First-principles data

compound  symmetry  case  functional  remark  result  experimental value
3C-GaP  -  -  HSE06@PBE  -  calculated smallest direct gap 2.793 eV  smallest direct gap = 2.9 eV (sphalerite)
zinc-blende CdSe  F-43m  +0.5% biaxial strain in the (001) plane  GLLB-SC  -  electron effective mass 0.10 m_e  CdSe (F-43m): electron mass = 0.119 m_e (film, doped, 10.5 nm, 4.2 K, cyclotron resonance)
Ti(SeO$_3$)$_2$  P-3  -  r²SCAN  -  volume 14.8 Å³/atom  Ti(SeO3)2 (P21/c): volume = 13.75 Å³/atom (diffraction)
RbKSnS$_2$  Pnma  -  r²SCAN+rVV10  -  formation energy -1.11 eV/atom  -
KBaSb2O6  Fm-3m  -  r²SCAN  -  formation energy -1.97 eV/atom  -
zinc-blende InAs  F-43m  neutral In vacancy, 32-atom cell  GGA-PBEsol  -  mean outward shift of the defect site's first shell of neighbours -0.410 Å; largest shift of a host atom 0.410 Å  -
Ni$_3$Si  I-4  -  r²SCAN  -  magnetic moment 0.00 μB/atom  -
CaPdSi  Pnma  -  GGA-PBE  -  magnetic moment 0.00 μB/atom  -
fluorite CdF$_2$  -  keeping the CaF$_2$ lattice  PBEsol+D3  -  lowest optical phonon at the zone centre (negative if imaginary) 205.2 cm⁻¹  -
zinc-blende HgSe  F-43m  -  mBJ  doubtful: so small a gap may close between the k-points  calculated band gap 0.05 eV  band gap = 0.0 eV (zero-gap material)
AlAsO4  I-4  -  GGA-PBE  -  static dielectric constant 4.3  -
V2WO8  Cm  -  HSE  -  calculated band gap 1.87 eV  -
Cu$_2$AlBS$_4$  Pmn2$_1$  -  r²SCAN+rVV10  -  density 3.81 g/cm³; energy above competing phases 28 meV/atom; cohesive energy 4.52 eV/atom  -
SrHg$_2$  Imma  -  r²SCAN, from the optical spectrum  -  plasma energy of the free electrons 3.91 eV  -
Cs2AgRhCl6  Fm-3m  -  r²SCAN+rVV10  -  density 4.45 g/cm³; energy above competing phases -14 meV/atom; cohesive energy 3.36 eV/atom  -
Ni$_3$Ag$_3$Al$_2$  R3m  at p = 20 GPa  r²SCAN  -  density of states within about 0.2 eV of the Fermi level 0.451 states/eV per atom  -
zinc-blende AlP  -  -  rSCAN  -  volume 20.5 Å³/atom  -
YMnRu  Imma  -  r²SCAN  -  magnetic moment 0.00 μB/atom  -
HfMnSi  Pnma  -  r²SCAN  -  volume 15.6 Å³/atom  -
GaSbO4  I41md  -  r²SCAN+rVV10  -  density 6.62 g/cm³; energy above competing phases -106 meV/atom; cohesive energy 4.74 eV/atom  GaSbO4 (rutile, P42/mnm): density = 6.54 g/cm³
C54 TiSi$_2$  Fddd  +0.75% axial strain in the [010] direction  GGA-PBE  -  density of states within about 0.2 eV of the Fermi level 0.374 states/eV per atom; energy relative to the unstrained cell 0.691 meV/atom; uniaxial stress, positive in tension 2.213 GPa  -
Ba$_2$Sn  Fm-3m  -  HSE  -  calculated least direct gap 0.53 eV  -
ScOF  I4$_1$md  -  r²SCAN  -  volume 13.9 Å³/atom  ScOF (P21/c): volume = 11.46 Å³/atom (diffraction)
NaCu$_2$NbS$_4$  Ama2  -  r²SCAN+rVV10  -  volume 22.6 Å³/atom  volume = 23.40 Å³/atom (150 K, diffraction)